Calculations on yttrium niobate (P2/c) (at 7.5 GPa) with r²SCAN yield a lattice constant a of 5.052 Å, a lattice constant b of 5.319 Å, a lattice constant c of 5.247 Å, a density of 5.814 g/cm³, a mean distance to the nearest neighbour of 1.954 Å and a shortest distance from O to its first shell of neighbours of 1.850 Å. When YNbO4 (C2/c) at ambient pressure is measured, the density is 5.52 g/cm³.
Calculations on RuAsO$_{4}$ (I4$_{1}$md) with PBEsol yield a lattice constant a of 6.361 Å, a lattice constant c of 6.039 Å, a density of 6.524 g/cm³ and a mean distance to the nearest neighbour of 1.914 Å.
Calculations on cesium tetrafluoromanganate(II) (I4/mmm) with r²SCAN yield a lattice constant a of 4.336 Å, a lattice constant c of 14.66 Å, a density of 4.782 g/cm³ and a mean distance to the nearest neighbour of 2.391 Å. When it is measured, a = 4.31, c = 14.63 Å (tetragonal, high-temperature form, X-ray powder diffraction).
Calculations on Cu$_{4}$Al$_{2}$InBS$_{8}$ (C2) (+0.5% biaxial strain in the (001) plane) with r²SCAN yield a lattice constant a of 7.459 Å, a lattice constant b of 10.39 Å, a lattice constant c of 7.424 Å, a density of 3.983 g/cm³, a mean distance to the nearest neighbour of 2.186 Å and a shortest distance from Cu to its first shell of neighbours of 2.271 Å.
With r²SCAN, we obtain for Ti3MoCu3 (R3m) a lattice constant a of 2.781 Å, a lattice constant c of 46.12 Å, a density of 6.941 g/cm³ and a mean distance to the nearest neighbour of 2.637 Å.
With r²SCAN, we obtain for the point defect Cd$_{\mathrm{In}}$ (site 3 of 3) in Ba$_{2}$Mg$_{3}$In$_{4}$Al (P-4m2) (1 in 16) a lattice constant a of 4.804 Å, a lattice constant c of 12.42 Å, a mean distance from the doped site to its 5 nearest neighbours of 2.876 Å and a change in volume per atom of -0.076 %.
Calculations on ScPdNi$_{4}$ (F-43m) with r²SCAN yield a lattice constant a of 6.706 Å, a density of 8.505 g/cm³, a mean distance to the nearest neighbour of 2.501 Å, a shortest distance from Pd to its first shell of neighbours of 2.779 Å and a longest distance from Pd to its first shell of neighbours of 2.904 Å.
With HSE06, we obtain for CaO2 (C2/c) a lattice constant a of 7.118 Å, a lattice constant b of 3.574 Å, a lattice constant c of 6.697 Å, a density of 3.200 g/cm³, a mean distance to the nearest neighbour of 1.783 Å and a β of the conventional cell of 118.6 °. In experiments on CaO2 (I4/mmm), the density is 3.23 g/cm³.
Calculations on the point defect Ni$_{\mathrm{Cd}}$ in cadmium diarsenide (I4$_{1}$22) (1 in 8) with r²SCAN yield a lattice constant a of 7.949 Å, a lattice constant c of 4.651 Å, a mean distance from the doped site to its 4 nearest neighbours of 2.383 Å and a change in volume per atom of -3.722 %.
Calculations on CsZnAlF$_{6}$ (P312) with r²SCAN yield a lattice constant a of 5.190 Å, a lattice constant c of 6.506 Å, a density of 3.712 g/cm³ and a mean distance to the nearest neighbour of 1.971 Å.
With HSE06, we obtain for Ag2AsOF5 (Imm2) (-2% biaxial strain in the (001) plane) a lattice constant a of 6.222 Å, a lattice constant b of 7.690 Å, a lattice constant c of 6.619 Å, a density of 4.212 g/cm³, a mean distance to the nearest neighbour of 1.849 Å and a shortest distance from F to its first shell of neighbours of 1.765 Å.
Calculations on SnPb₃STeSe₂ (Pmm2) (+1% [100] uniaxial strain) with r²SCAN yield a lattice constant a of 4.406 Å, a lattice constant b of 8.669 Å, a lattice constant c of 6.315 Å, a density of 7.284 g/cm³, a mean distance to the nearest neighbour of 2.935 Å and a shortest distance from Se to its first shell of neighbours of 3.012 Å.
Calculations on langasite-type Sr$_{3}$Fe$_{3}$Si$_{2}$NbO$_{14}$ with r²SCAN (remark: not the ground state) yield a lattice constant a of 8.317 Å and a lattice constant c of 5.141 Å. As measured, Sr3Fe3Si2NbO14 (P321) has a = 8.256, c = 5.131 Å (295 K, X-ray powder diffraction).
Calculations on scandium tantalate (Cmmm) (+2% uniaxial strain along [010]) with PBEsol yield a lattice constant a of 6.663 Å, a lattice constant b of 6.989 Å, a lattice constant c of 3.096 Å, a density of 6.677 g/cm³, a mean distance to the nearest neighbour of 1.999 Å and a shortest distance from Sc to its first shell of neighbours of 2.067 Å.
With PBEsol, we obtain for delafossite YCuO2 (R-3m) (+0.8% biaxial strain in the (0001) plane) a lattice constant a of 3.540 Å, a lattice constant c of 16.84 Å, a density of 5.027 g/cm³, a mean distance to the nearest neighbour of 1.923 Å, a shortest distance from Cu to its first shell of neighbours of 1.805 Å and a longest distance from Cu to its first shell of neighbours of 1.805 Å. Experimentally, unstrained YCuO2 (3-layer polytype, R-3m) has a = 3.53, c = 17.13 Å (powder).
With HSE06, we obtain for SrCu$_{2}$O$_{2}$ (I4$_{1}$/amd) a lattice constant a of 5.511 Å, a lattice constant c of 9.835 Å, a density of 5.486 g/cm³, a mean distance to the nearest neighbour of 1.968 Å, a shortest distance from O to its first shell of neighbours of 1.846 Å and a longest distance from O to its first shell of neighbours of 1.846 Å. In the lab, SrCu2O2 (I41/amd) shows a = 5.48, c = 9.82 Å and a density of 5.51 g/cm³ (single crystal, direct density measurement).